DFT results

* Pr₂O₂Te (praseodymium oxytelluride) (I4/mmm, No. 139): r2SCAN calculated density 6.71 g cm⁻³, energy above the convex hull of competing phases -186 meV/atom
* VZrC2 (P-6m2), on the lattice of VTaC2: PBE DOS near EF (about ±0.2 eV) 0.304 states/eV per atom, Fermi-surface average of vF 4.525 10⁵ m/s
* KTaO3 (Pm-3m), +2.4% biaxial strain in the (001) plane: PBEsol frequency of the lowest Γ-point optical mode (negative values denote imaginary frequencies) -192.9 1/cm
* CsO₃Cl (R3m, No. 160): PBE frequency of the lowest Γ-point optical mode (negative values denote imaginary frequencies) 56.02 1/cm, mean clamped-ion dielectric constant 2.376, orientationally averaged refractive index in the long-wavelength limit 1.541, ne − no -0.112 [experiment: refractive index = 1.508 (powder, at 589 nm, along c, grain immersion in white light)]
* Tl₂PdCl₆ (Fm3̄m, No. 225): HSE06 computed Eg^dir 1.71 eV
* GaAl2BN4 (I-42m): PBEsol CBM effective mass 0.38 mₑ
* AlIBr₂ (Cm, No. 8): HSE06 computed electronic band gap 3.61 eV
* LaYN₂ (R3̄m, No. 166): LDA computed electronic band gap 0.20 eV
* rock-salt KBr (Fm-3m): PBE atomic volume 37.6 A^3/atom [experiment: volume = 35.69 Å³/atom (diffraction)]
* ordered AlP₀.₅As₀.₅(112̄0) slab (R3m, No. 160), film thickness 7.9 Å: HSEsol computed direct band gap 2.280 eV
* ottemannite (ditin trisulfide): r2SCAN formation energy from the elements -0.49 eV atom⁻¹ [experiment: formation enthalpy = -263.59 kJ/mol (298 K)]
* Rb₂ZrO₃ (rubidium metazirconate) (Cmcm, No. 63): r2SCAN (remark: without LO-TO splitting) highest optical phonon frequency at Γ 724 1/cm
* TiSnO₄ (I4̄m2, No. 119): r²SCAN+rVV10 highest zone-centre vibrational wavenumber excluding the longitudinal-optical (LO) shift 789 1/cm, frequency of the most intense Raman mode in the 120–400 cm⁻¹ range 261 1/cm, dS/dΩ of the strongest Raman line within 120–400 cm⁻¹ 193.0 10⁻⁹ per cm and steradian, total Raman scattering efficiency in the 120–400 cm⁻¹ range (excluding LO modes) 407.5 10⁻⁹ per cm and steradian, integrated intensity of the strongest Raman peak between 120 and 400 cm⁻¹ relative to the whole spectrum 6 %
* thorite (thorium(IV) silicate): HSE06 computed Eg^dir 7.03 eV
* monoclinic Rb₂KLuF₆: r²SCAN, of the electrons alone, at long wavelengths n_max − n_min 0.004, n 1.425
* Ga₂Te₅ (digallium pentatelluride) (I4/m, No. 87), nonmagnetic calculation: r2SCAN computed Eg^dir 1.37 eV [experiment: Ga2Te5 (I4/m): smallest direct gap = 1.36 eV (film, optical absorption corrected for scattering)]